DFT results

We ran PET-OMAD-S (machine-learned potential) on hcp zirconium (P = 2 GPa) (remark: without LO-TO splitting) and found that its top zone-centre optical mode is 170 1/cm.
We ran PET-OMAD-S (machine-learned potential) on L12 Ag3Au [Pm-3m] (remark: without LO-TO splitting) and found that its top zone-centre optical mode is 169 1/cm.
When scandium aluminate [R3m] is calculated with DFT (r2SCAN) (remark: without LO-TO splitting), the top zone-centre optical mode is 684 1/cm.
When ZrO2 (monoclinic, P21/c) is measured, the highest zone-centre phonon is 753 cm⁻¹ (powder, Raman spectroscopy). We ran DFT (r2SCAN) on ZrO2 [Pnma] (remark: without LO-TO splitting) and found that its top zone-centre optical mode is 710 1/cm.
We ran DFT (PBEsol) on Al2VO4(PO4) [P1] (remark: without LO-TO splitting) and found that its top zone-centre optical mode is 1162 1/cm.
We ran SevenNet-l3i5 (machine-learned potential) on Ti2NbCN2 [I4mm] (remark: without LO-TO splitting) and found that its top zone-centre optical mode is 692 1/cm.
Experimentally, unstrained Si (4-layer polytype, P63/mmc) has a highest zone-centre phonon of 516 cm⁻¹ (powder, Raman at room temperature). We ran WC on hexagonal diamond Si [P63/mmc] (+2.25% shear strain between [1-100] and [11-20]) (remark: without LO-TO splitting) and found that its top zone-centre optical mode is 512 1/cm.
We ran DFT (PBEsol) on B2 CaCd [Pm-3m] (remark: without LO-TO splitting) and found that its top zone-centre optical mode is 150 1/cm.